Computed values

Compound & Symmetry & System & Theory & Theoretical direct band gap [eV] & expt. \\
\hline
6H-carborundum & P6_3mc & - & TPSS & 3.225 & SiC (cubic, F-43m): smallest direct gap 6.0 eV (300 K) \\
half-Heusler YNiSb & - & +2.4% biaxial strain in the (001) plane & DFT (r2SCAN) & 1.210 & - \\
cubic lithium iodide & - & - & GW (G0W0@PBEsol) & 6.180 & optical gap 5.94 eV (lowest exciton peak) \\
sodium yttrium sulfide & R-3m & - & hybrid DFT (HSE06) & 4.135 & - \\